DFT (r2SCAN) run on Ni7Zn6Ge2 in Fd-3m finished: shear modulus = 58 GPa, Young's modulus = 155 GPa
r²SCAN+rVV10 run on NiAs(10-11) (P6₃/mmc)/Mg(10-10) (P6₃/mmc) interface, coincidence cell 2 finished: work of separation = 1.73 J/m², shortest distance across = 2.46 Å, contact potential = 1.48 eV
DFT (r2SCAN) run on Ti₃NiIr₂ZnAl₂ in Amm2 finished: interband ε2 (0.5 eV) = 27, interband ε2 (0.75 eV) = 23, interband ε2 (1 eV) = 32, interband ε2 (1.25 eV) = 39, interband ε2 (1.5 eV) = 33, interband ε2 (2 eV) = 27
DFT (r2SCAN) run on GdY₂Ni₉(10-14) surface in R-3m finished: surface energy = 1.86 J/m2
DFT (r2SCAN) run on CdZnGe₂As₄ in I-4 finished: bulk over shear modulus = 1.78, longitudinal sound speed = 4.59 km/s, transverse sound speed = 2.60 km/s, mean sound speed = 2.89 km/s, Debye temperature = 299 K, minimum lattice thermal conductivity = 0.66 W/(m K)
HSE06 + SOC run on Al₁₇O₂₁N₃ in P1, conduction-band electrons finished: Seebeck coefficient at 900 K (doping 1e+18 per cm³) = -514 μV/K, Seebeck coefficient at 900 K (doping 1e+19 per cm³) = -318 μV/K, Seebeck coefficient at 900 K (doping 1e+20 per cm³) = -140 μV/K
DFT (r2SCAN) run on Ca₄PdAg₃ in Pmm2 finished: mean Bader basin volume (Ca) = 15.8 Å³, mean Bader basin volume (Pd) = 35.8 Å³, mean Bader basin volume (Ag) = 36.0 Å³
DFT-PBEsol run on FeCo₄Ni₄ in I4/mmm finished: magnetic moment = 1.29 μB/atom
r²SCAN+rVV10 run on Bi₂Po₂Se in R-3m finished: band centre from the valence band top (filled shells, Se 4p) = -2.65 eV
r²SCAN+D3(BJ) run on C4H8I4Sn in P-421c, at 6 GPa finished: volume = 14.7 Å³/atom [lab value: C4H8I4Sn (P-421c) at ambient pressure: volume 19.25 Å³/atom (298 K, diffraction)]
TPSS run on LiScPtSn in F-43m, (001)-plane biaxial strain: +1% finished: volume = 17.3 Å³/atom
DFT (r2SCAN) run on PbHg₄F₁₀ in I4/m finished: energy above hull = 0.0 meV/atom, cohesive energy = 2.71 eV/atom, density = 9.00 g/cm³, formation energy with spin-orbit coupling = -1.764 eV/atom